First-principles data

scheelite ScVO4, +0.75% biaxial strain parallel to (001) | r2SCAN meta-GGA (remark: without LO-TO splitting) | highest Γ-point phonon frequency: 831 cm⁻¹ [expt.: unstrained ScVO4 (I41/a): highest zone-centre phonon = 826.1 cm⁻¹ (powder, Raman)]
Sr2MgAl7 (space group P-4m2) | DFT (PBEsol) (remark: without LO-TO splitting) | highest Γ-point phonon frequency: 369 cm⁻¹